Calculated properties

PBEsol gives CuAu-ordered InGaP2 (P-4m2) a calculated VBM–CBM gap of 0.90 eV. When InGaP2 (alloy, F-43m) is measured, the band gap is 1.9 eV (295 K).